Computed values

TiZn (space group P4/mmm) / r2SCAN+rVV10 / maximum local moment m<sub>max</sub> 0.73 μB / spontaneous magnetization 0.00 T / unsigned degree of spin polarisation at E<sub>F</sub> 0.0 % / energy advantage of parallel spin alignment over the best alternative arrangement -4.8 meV per magnetic atom
monoclinic TaNb<sub>4</sub>Sb<sub>2</sub>Te<sub>2</sub> (space group C2/m) / PBEsol / mean linear thermal expansion coefficient at 300 K (full QHA, PBEsol) 8.8 ppm/°C / PBEsol share of the thermal expansion from γ > 0 modes offset by γ < 0 modes at 300 K 0.0 % / PBEsol-calculated average linear TEC mismatch with a 8 × 10⁻⁶ K⁻¹ target in the range 300–1000 K 0.8 ppm/°C
monoclinic Cs<sub>3</sub>CuAg<sub>2</sub>P<sub>2</sub> (space group C2/m) / r2SCAN / ΔE<sub>f</sub> -0.40 eV per atom
tetragonal TaHfN (space group P4/nmm) / PET-OMAD-S (machine-learned potential) / elastic stiffness coefficient c<sub>44</sub> 54.92 GPa / Voigt-Reuss-Hill Poisson ratio ν<sub>VRH</sub> 0.325 / polycrystalline P-wave velocity 4.342 km/s / transverse elastic wave velocity in the polycrystal 2.210 km/s / Debye temperature Θ<sub>D</sub> from the average sound velocity 304.9 K
trigonal Ir<sub>2</sub>Be<sub>3</sub> (space group P-3m1) / r2SCAN / crystallographic density D<sub>x</sub> 11.47 g/cc / atomization energy per atom 5.28 eV per atom / D(E<sub>F</sub>) 0.58 per eV per atom
cubic LuRu<sub>3</sub>C (space group Pm-3m) / r2SCAN / crystallographic density D<sub>x</sub> 11.76 g/cc / energy relative to competing phases -35 meV atom⁻¹ / atomization energy per atom 6.45 eV per atom / D(E<sub>F</sub>) 0.46 per eV per atom
high-k/metal gate stack of TiN, 2.75 nm HfO<sub>2</sub> and 0.4 nm interfacial SiO<sub>2</sub> with 2 Sc at the cap plane, 3 atom(s) missing from the O plane and 4 missing from the contact plane / PBEsol / work of separation W<sub>sep</sub> 7.83 J/m^2
tetragonal RbNa<sub>2</sub>AuSi<sub>4</sub> (space group I4/mcm) / r2SCAN+rVV10 / ΔE<sub>f</sub> -0.03 eV per atom
tetragonal ThCdAsN (space group P4/nmm) / a calculation of effective masses (r2SCAN on HSE06's structure, without spin-orbit coupling) / average effective mass of holes 0.33 m_0 / electron DOS mass 0.20 m_0 / m*<sub>e</sub> along the lightest axis 0.20 m_0 / largest principal value of the conduction-band effective mass tensor 0.26 m_0 / vertical energy gap from the conduction band edge to the next band up 0.19 eV / hole density-of-states effective mass 0.86 m_0
trigonal ordered PbS<sub>0.5</sub>Se<sub>0.5</sub> (space group P3m1) / r2SCAN / lattice parameter a 4.189 Å / c 7.669 Å / crystallographic density D<sub>x</sub> 7.486 g/cc / average nearest-neighbor distance 2.898 Å
monoclinic LiAlSiO<sub>4</sub> (space group Pc) / HSE06 / net magnetization 0.00 Bohr magnetons per atom
EuTh(BO3)2 (space group R-3) / r2SCAN / calculated min. direct gap 0.74 eV
hcp Hf (space group P63/mmc) / PET-OMAD-S (machine-learned potential) / lowest zone-centre optic mode frequency (negative when imaginary) 76.17 cm-1
tetragonal MnFeCo<sub>3</sub>Ni<sub>3</sub> (space group P-4m2), (001) biaxial strain, ε = -1% / SevenNet-l3i5 (machine-learned potential) / V/N 10.9 Å^3/atom
orthorhombic Rb<sub>2</sub>AgTaS<sub>4</sub> (space group Fddd) / r2SCAN / high-frequency dielectric constant ε<sub>∞</sub> (r2SCAN) 3.86
orthorhombic CsAgBr<sub>3</sub> (space group Cmc2<sub>1</sub>) / r2SCAN / crystallographic density D<sub>x</sub> 4.80 g/cc / energy relative to competing phases 17 meV atom⁻¹ / atomization energy per atom 2.59 eV per atom / D(E<sub>F</sub>) 0.10 per eV per atom
orthorhombic tin(II) oxide (SnO) (space group Pmn2<sub>1</sub>), sheet, N = 4 layers / r2SCAN+rVV10 / energy of cleavage 0.38 J/m^2
monoclinic ordered Mg<sub>0.25</sub>Cd<sub>0.25</sub>Zn<sub>0.5</sub>Te (space group Cm), (001) biaxial strain, ε = -1.5% / r2SCAN / V/N 30.9 Å^3/atom
trigonal RuAgCu<sub>2</sub> (space group P3m1) / SevenNet-0 (machine-learned potential) / ΔE<sub>f</sub> 0.28 eV per atom
TiSi3C4 (space group P-4m2), +1% biaxial strain in the (001) plane / PBEsol / lattice parameter a 3.157 Å / c 8.903 Å / crystallographic density D<sub>x</sub> 3.372 g/cc / average nearest-neighbor distance 1.913 Å / shortest center-to-vertex distance in the Si coordination polyhedron 1.894 Å / maximum distance from Si to its first-shell neighbors 1.916 Å
half-Heusler TiRhSb / r2SCAN / ΔE<sub>f</sub> -0.95 eV per atom
NiAs-type IrSn (space group P63/mmc) / PBE / V/N 19.9 Å^3/atom [observed: volume 19.05 Å³/atom (diffraction)]
monoclinic CuZnBeSe<sub>3</sub> (space group Cc) / r2SCAN / net magnetization 0.00 Bohr magnetons per atom
cubic LiNiCuGe (space group F-43m) / r2SCAN / crystallographic density D<sub>x</sub> 7.17 g/cc / energy relative to competing phases 39 meV atom⁻¹ / atomization energy per atom 3.73 eV per atom / D(E<sub>F</sub>) 0.39 per eV per atom
La3Mg3Ni2Au (space group P-6) / r2SCAN / ΔE<sub>f</sub> -0.38 eV per atom
CsCl-type MgAu / r2SCAN / B<sub>0</sub> 92 GPa
antifluorite Mg2Sn (space group Fm-3m), -1.5% biaxial strain in the (001) plane / r2SCAN / lowest zone-centre optic mode frequency (negative when imaginary) 200.5 cm-1
cubic TiTaNb<sub>2</sub> (space group Fm-3m) / PBEsol / lowest zone-centre optic mode frequency (negative when imaginary) 132.1 cm-1
Li2SeO4 (space group R-3) / r2SCAN / V/N 12.5 Å^3/atom [observed: volume 12.41 Å³/atom (diffraction)]
white tin (elemental tin), (001) biaxial strain, ε = -2.4% / PBEsol (remark: without LO-TO splitting) / highest Γ-point phonon frequency 150 cm-1 [observed: Sn (β-Sn, I41/amd): highest zone-centre phonon 126.6 cm⁻¹ (Γ5 mode, zero-pressure value of fit to pressure data, Raman spectroscopy)]
trigonal bismuth oxyselenide (Bi<sub>2</sub>O<sub>2</sub>Se) (space group P-3) / r2SCAN+D4 / V/N 20.5 Å^3/atom [observed: Bi2O2Se (I4/mmm): volume 18.49 Å³/atom (diffraction)]
hexagonal nitrate of soda (NaNO<sub>3</sub>) (space group P6<sub>3</sub>/m) / r2SCAN / net magnetization 0.00 Bohr magnetons per atom